Computed values

Sc2RuPd (P4/mmm, no. 123), (110) surface, slab thickness = 4.6 Å; r²SCAN; average distance from each atom to its closest neighbor 2.624 angstrom; slab thickness d between the centres of the outermost atoms 2.320 angstrom; minimum atomic pair distance r_min 2.592 angstrom
TiVN2 (R-3m), -1.2% uniaxial strain along [11-20]; GFN1-xTB (tight binding); elastic strain energy 0.671 meV per atom; uniaxial stress σ (positive in tension) -2.986 GPa
MgAu3 (I4/mmm, no. 139); r²SCAN; volume per atom 17.3 Å³ per atom [measured: MgAu3 (Cmcm): volume 16.92 Å³/atom (diffraction)]
Na4SrSi2Te6 (C2, no. 5); r2SCAN+rVV10; ⟨V_Bader⟩(Na) 10.4 Å3; ⟨V_Bader⟩(Sr) 20.8 Å3; ⟨V_Bader⟩(Si) 16.0 Å3; ⟨V_Bader⟩(Te) 51.5 Å3